Cu2ZnGe5P8 (C2) | r2SCAN+rVV10 | calculated band gap 0.10 eV
Y4ScTe5 (I4/m) | r2SCAN+rVV10 | unscreened Drude plasma frequency ħω_p 4.63 eV | smallest eigenvalue of the unscreened plasma frequency tensor 4.39 eV | energy of the lowest plasmon mode 16.14 eV | Q_LSP (−ε′/ε″) at 633 nm 0.55 | solar absorptance of an opaque sample 45 % | fraction of daylight transmitted by a 10-nm-thick film 76 %
Rb2HgSe2 (C2/m) | PBEsol | m_e* 0.34 mₑ
tetragonal copper gallium diselenide (101) with an orthorhombic thallium fluoride (001) overlayer | r2SCAN+rVV10 | separation work 0.445 J/m2 | minimum atom–atom distance between film and substrate 1.83 Å | interface dipole potential -0.955 eV
Hg2CdTe3 (Cc) | HSE06+SOC | equilibrium electron-hole pair density of the undoped crystal at 300 K 3e+16 cm^-3 | equilibrium electron-hole pair density of the undoped crystal at 600 K 5.4e+17 cm^-3 | equilibrium electron-hole pair density of the undoped crystal at 900 K 2e+18 cm^-3
TlCaBr3 (Cmcm) | HSE06 | calculated band gap 4.52 eV
Ba2BiFeS5 (Pnma) | r2SCAN+rVV10 | r.m.s. amplitude of vibration of barium parallel to the a axis at 298 K 0.107 Å | square root of the b-axis mean-square displacement of Ba at 298 K 0.100 Å | u_rms,∥c(Ba, 298 K) 0.114 Å | r.m.s. amplitude of vibration of bismuth parallel to the a axis at 298 K 0.104 Å | square root of the b-axis mean-square displacement of Bi at 298 K 0.109 Å | u_rms,∥c(Bi, 298 K) 0.119 Å
I-Cu2WS4 (I-42m), at 600 K | r2SCAN+rVV10 | force from third-order IFCs as % of that from second-order IFCs at classical thermal displacements 23 | percentage contribution of four-phonon processes to the scattering of heat-carrying phonons 19 | coherences' conductivity κ_C as a percentage of total lattice thermal conductivity 5
BaPdTeO6 (P312) | r2SCAN shifted to the HSE06 gap | direct absorption onset at α = 1 μm⁻¹ 3.41 eV | calculated onset–gap separation (E_onset − E_gap) 0.09 eV | direct absorption onset at α = 10 μm⁻¹ 3.70 eV | direct-transition absorption coefficient α(589 nm) 0.00 per μm | ideal solar cell efficiency for a 0.5 μm thick absorber with direct absorption only 1.7 %
MoN (I4/mmm), same cell size and shape as CrN | PBEsol | average nearest-neighbor distance 2.032 Å | mean distance between the molybdenum site and the 6 closest atoms 2.038 Å
Ni12Zn3Al (P4/mmm) | r2SCAN (remark: metallic, and in good metals electrons carry most of the heat) | Pugh ratio (K/G) 2.35 | speed of longitudinal sound waves 5.92 km s⁻¹ | sound velocity v_T (shear mode) 3.09 km s⁻¹ | average elastic wave velocity v_m 3.45 km s⁻¹ | Debye temperature T_D 462 K | minimum lattice thermal conductivity 1.4 W/(m·K)
NiAs-type MgO | PET-OMat-S (machine-learned potential) | average volume per atom 9.9 Å3/atom [experimental value: MgO (Fm-3m): volume = 9.35 Å³/atom (300 K, diffraction)]
CsAgPb2Cl7 (I-4m2) | r2SCAN+rVV10 | interband ε_2 at 3 eV 1.0 | interband ε_2 at 5 eV 3.0
Ag3Au3In2 (Pmmm) | r2SCAN | lightness (L*) 91 | a* value 0.00 | b* value 5 | chroma (C*_ab) 5
Ca4Pd4Si3 (C2/c), (100) surface plane, CaSi-terminated, with Pd beneath | r2SCAN | work function φ 2.80 eV
LaAgGa (Pmma) | r2SCAN | free-carrier plasma frequency 3.56 eV | square root of the mean-square Fermi velocity 4.31 ×10⁵ m/s | ρ·λ 18.0 ×10⁻¹⁶ Ω m² | minimum plasma energy ħω_p 2.84 eV | largest principal plasma frequency 4.09 eV | ρλ product along the best axis 13.6 ×10⁻¹⁶ Ω m²